Calculated properties

crystal & space group & case & functional & remark & theoretical energy band gap [eV] & experimental value \\
\hline
Zn(NH3)CN2 & Fdd2 & - & G0W0 with spin-orbit coupling & - & 5.7 & - \\
BaAg2TiS4 & I-42m & - & GW (G0W0 from r²SCAN) & - & 1.5 & - \\
InSnF3 & Cm & - & HSE06 & - & 3.7 & - \\
wurtzite AlN & P63mc & at 1.5 GPa & PBE & - & 4.1 & AlN (2H, P63mc) at ambient pressure: band gap = 6.2 eV (300 K) \\
B1 CaSe & - & - & GW (G0W0 from PBE) & - & 3.6 & band gap = 3.85 eV (NaCl structure, 2 K, indirect, X-Gamma) \\
Be & P63/mmc & -1.5% biaxial strain in the (10-10) plane & PBEsol & - & 0.0 & unstrained Be (P63/mmc): band gap = 0 eV (a metal, no gap) \\
Se4SCl2 & P1 & - & r²SCAN+rVV10 & - & 1.7 & - \\
BaGe3Se6 & P1 & - & HSE06 & - & 1.9 & - \\
Pr3Mg2Au3Pb & Amm2 & - & r2SCAN & 4f levels left out & 0.0 & - \\
NaGeVO5 & Cc & - & r2SCAN & - & 2.3 & - \\
HgSbF3 & R3m & - & HSE06 & - & 3.4 & - \\
Lu2Ge2O7 & C2/m & - & HSE06 & - & 5.7 & - \\
Pd5Au2Bi & I4/mmm & - & r²SCAN+rVV10 & - & 0.0 & - \\
Cs2SiP2 & Ibam & - & DD-RSH-CAM with spin-orbit coupling & - & 2.5 & - \\
BaSe & Cmcm & - & r²SCAN+rVV10 & - & 2.1 & BaSe (Fm-3m): band gap = 3.6 eV \\
Ti3W2O11Cl2 & P1 & - & r²SCAN+rVV10 & - & 0.0 & - \\
WCrO6 & Pmm2 & - & PBEsol & - & 0.0 & - \\
ScInN2 & P3m1 & - & HSE06 & - & 2.2 & - \\
La4Hf3O12 & R-3 & - & HSE06 & - & 5.9 & - \\
Pt2PdSi & Pnma & - & PBE & - & 0.0 & - \\
Rb3SbS4 & Cmc21 & - & HSE06 & - & 3.4 & - \\
Ag & Fm-3m & at 5 GPa & LDA & - & 0.0 & Ag (Fm-3m) at ambient pressure: band gap = 0 eV (a metal, no gap) \\
NaTl-type NaIn & - & +1.2% biaxial strain in the (001) plane & PBEsol & - & 0.0 & - \\
zinc-blende InP & - & -1.2% uniaxial strain along [110] & HSE06@PBE & - & 1.3 & unstrained InP (cubic (-43m), F-43m): band gap = 1.35 eV \\